Calculated properties

* Zn3Cd3SSe5 in No. 156: PBEsol reciprocal of the direction-averaged inverse hole effective mass 0.247 m₀
* Sr3YAl8 in No. 160: r2SCAN (remark: metallic, and in good metals electrons carry most of the heat) bulk-to-shear modulus ratio 1.32, longitudinal sound velocity 5.83 km s⁻¹, transverse sound velocity 3.58 km s⁻¹, average acoustic velocity 3.95 km s⁻¹, Debye characteristic temperature 416 K, minimum lattice thermal conductivity 0.91 W/m·K
* Y3InC in No. 221: r2SCAN lightness (L*) 72, CIELAB a* (+ red, − green) 4, CIELAB b* -8, CIE 1976 a,b chroma 9
* MgZn2Te3 in No. 9: the study of doping limits (r2SCAN+rVV10, against HSE06's band edges) n-type doping limit below the CBM 0.50 eV, E_F − E_V at the p-type doping limit -0.22 eV
* cubic ZnS(110) covered by cubic MgS(100): r2SCAN+rVV10 with HSE06 band edges valence band lineup (MgS measured from ZnS) -0.339 eV, conduction band lineup (MgS measured from ZnS) 0.0915 eV
* Ba4OI6 in No. 186: r2SCAN+rVV10 average phonon frequency of the Ba atoms 83 cm^-1, average phonon frequency of the O atoms 287 cm^-1, average phonon frequency of the I atoms 69 cm^-1
* SnHgSe2, nanosheet, bilayer, 0° twist, Se atop Se: LDA bilayer binding energy 0.145 J/m2
* C20H10Cl8O4 in P-1: DD-PBE0 calculated energy band gap 4.32 eV
* Ru2Ge in No. 71: LDA density of states within about 0.4 eV of the Fermi energy 0.971 states/eV per atom, highest zone-center phonon frequency of the computed cell 281.6 cm^-1
* ordered InP0.6As0.4 in No. 44: r2SCAN a-axis lattice constant 4.239 Å, cell parameter along the b axis 21.18 Å, unit-cell edge length c 5.975 Å, crystal density 5.058 g/cc, mean nearest-neighbour (NN) spacing 2.574 Å
* CAl4Br6O in No. 160, using the CAl4Cl6O cell parameters: mBEEF reciprocal of the direction-averaged inverse hole effective mass 1.248 m₀
* Y3AgAuIn in No. 139: PBEsol cell volume per atom 23.6 Å³/atom
* RhPdNi2Ge2 in P4mm: MACE-MPA-0 (machine-learned potential) Voigt–Reuss–Hill shear modulus 45.92 GPa, polycrystalline Young's modulus (Hill) 126.1 GPa, elastic modulus C11 193.4 GPa, elastic modulus C12 160.3 GPa, elastic modulus C13 127.3 GPa, elastic modulus C33 275.8 GPa
* V4CuTe8 in F-43m: PET-OMat-S (machine-learned potential) ΔH_f -0.32 eV atom⁻¹
* gallium mononitride (GaN), H_i-As_N pair: HSE06 (remark: shallow levels aren't counted) max. stable charge state 1 e, lower limit of the stable charge-state range -1 e
* amorphous Be0.9Ti0.1O1.1/4H-SiC: r2SCAN (remark: a learned potential made the glass) mass density of the insulator 2.535 g/cc, ε_∞ of the gate dielectric 2.956
* orthorhombic silicon monophosphide in No. 36, based on the r²SCAN-rVV10 crystal structure: G0W0 from HSE06 calculated min. direct gap 2.39 eV; vs experiment: band gap 1.71 eV
* Li2AgZnF6 in No. 1: r2SCAN mean local plus induced spin moment per Ag atom 1 μ_B
* C3H3IO2 in No. 64: r2SCAN+rVV10 5p orbital population per I atom (occupied states) 4.9, mean energy of the filled iodine 5p states measured from the valence band edge -1.50 eV
* La2CoC in No. 59: r2SCAN Co–C nearest-neighbor distance 1.84 Å, La–C nearest-neighbor distance 2.52 Å, La–Co nearest-neighbor distance 2.58 Å
* YScS3 in Pnma: r2SCAN K_0 81 GPa
* NbW3Se6Te2 in No. 156, neutral Nb_Te (site 1 of 2), cell size N_atoms = 36: HSE06 density of states within about 0.4 eV of the Fermi energy 0.275 states/eV per atom
* La2In3Ge3 in No. 47: r2SCAN abs. cross section per particle volume (small sphere in water, 400–700 nm) 15 μm²/μm³, abs. cross section per particle volume (small sphere in water, 700–1350 nm) 3.1 μm²/μm³
* KLiBeTe2 in No. 156: PBEsol lowest ω_opt(Γ) (< 0 if imaginary) 56.06 cm^-1, one-third of the trace of the high-frequency dielectric tensor 5.683, polarization-averaged long-wavelength refractive index 2.384, n_e − n_o -0.205